Simulation summary

thorite (thorium silicate), temperature: 1200 | PET-MAD corrected by r²SCAN, by classical dynamics at 300 K | linear thermal expansion coefficient at 300 K from molecular dynamics with a DFT-corrected potential: 4.1 10⁻⁶/K
rhombohedral Li5Ge2 (space group R-3m, No. 166) | r2SCAN | ΔHf: -0.4 eV atom⁻¹
orthorhombic LiPb2NdS4 (space group Cmmm, No. 65) | HSE06 (remark: 4f levels left out) | computed minimum direct band gap: 1.28 eV
tetragonal TaO(AsO4) (space group P4/n, No. 85) | DD-r²SCANH with spin-orbit coupling | minimum direct energy gap less the fundamental gap with the dielectric-dependent hybrid DD-r²SCANH: 0.29 eV
O3-NaCrO2 (space group R-3m), u: 7.7, double counting: following, kelvin: 600 | PBEsol+DMFT at 600 K with U = 7.7 eV | minimum of the magnetic-ion character at the VBM and at the CBM (DMFT, 0 if gapless or if the gap is set by a wide band): 80 %
hexagonal YCd2 (space group P6/mmm, No. 191) | r2SCAN | volumetric mass density: 7.14 g/cc | cohesive energy: 2.47 eV atom⁻¹ | total DOS at the Fermi energy: 0.612 per eV per atom
tetragonal ZrFeIr3Pt (space group I4/mmm, No. 139) | r2SCAN | ΔHf: -0.6 eV atom⁻¹
cubic La6PbBi (space group Fm-3m, No. 225) | linear response in r²SCAN | electron-phonon coupling constant λ: 1.45
tetragonal MnRhAs (space group P4/nmm, No. 129) | r2SCAN | volumetric mass density: 8.37 g/cc | cohesive energy: 4.31 eV atom⁻¹ | total DOS at the Fermi energy: 0.457 per eV per atom
monoclinic Ta3Mo2Rh3Si4 (space group Pm, No. 6) | r2SCAN | ΔHf: -0.7 eV atom⁻¹
tetragonal ordered Sn0.25Si0.75 (space group P-4m2, No. 115) | PET-OMat-S (machine-learned potential) | V/N: 24 Å³/atom
monoclinic Mg2Te3O8 (space group C2/c, No. 15) | HSE06 | magnetization M: 0.0 Bohr magnetons per atom
pyrite-type PtSb2 (space group Pa-3) | PBEsol | V/N: 22 Å³/atom; vs lab value: volume 22.28 Å³/atom (diffraction)
triclinic sodium aluminum sulfate (space group P1, No. 1), without spin polarization | r2SCAN | volumetric mass density: 2.85 g/cc | cohesive energy: 4.77 eV atom⁻¹; vs lab value: NaAl(SO4)2 (phase not stated): density 2.85 g/cm³
trigonal lithium hexafluoroplumbate (space group P321, No. 150) | HSEsol | computed minimum direct band gap: 5.75 eV | computed Eg (with SOC): 5.76 eV | volumetric mass density: 5.28 g/cc | signed distance to the hull of all other phases (positive above): 40 meV per atom
Sc3PbC (space group Pm-3m) | rev-vdW-DF2 | lowest zone-center optical phonon frequency (negative if imaginary): 122.6 1/cm
tetragonal ScAl2N3 (space group I-4m2, No. 119) | PBE | V/N: 12 Å³/atom
cubic Mn2PdAu (space group Fm-3m, No. 225) | rVV10 (remark: not the ground state) | average DOS within approximately ±0.2 eV of the Fermi level: 0.631 states/eV per atom | average Fermi velocity: 5.849 10⁵ m/s | degree of spin polarisation around EF: -48.64 % | max. atomic spin moment ms: 3.884 μ_B
Li2InGa (space group F-43m) | r2SCAN | magnetization M: 0.0 Bohr magnetons per atom
orthorhombic aluminum monoxycarbide (space group Pmc21, No. 26) | HSE06 | computed electronic band gap: 3.6 eV
cubic Sc3InC (space group Pm-3m, No. 221), in the unit cell of Ti3InC | rev-vdW-DF2 | longitudinal wave velocity of the polycrystalline aggregate: 8.232 km/s | polycrystalline transverse sound velocity: 4.791 km/s | Debye temperature (elastic): 639.2 K
orthorhombic CsNiWCl6 (space group Pmma, No. 51), element: W | r²SCAN+U+V (U and V by linear response) | largest atomic magnetic moment from r²SCAN+U+V: 1.82 μ_B
orthorhombic La2Au (space group Cmcm, No. 63) | r2SCAN | ΔHf: -0.6 eV atom⁻¹
trigonal palladium thiophosphate (space group P-3m1, No. 164) | r²SCAN+rVV10 | lattice contribution to the thermal conductivity along the least conducting axis at 300 K, calculated by solving the BTE with the r²SCAN functional: 2.37 W/m·K | fraction of the phonon thermal conductivity carried by interband tunneling at 300 K (r2SCAN BTE): 3 % | mean phonon Γ/ω (r2SCAN+vdW, 300 K): 0.8 % | r2SCAN+rVV10 anisotropy ratio (max/min) of the lattice thermal conductivity at 300 K: 1.3 | mean free path above which phonons carry half of the heat at 300 K (Boltzmann transport, r²SCAN): 36.7 nm | isotopically pure average lattice thermal conductivity at 300 K (r2SCAN, BTE): 2.85 W/m·K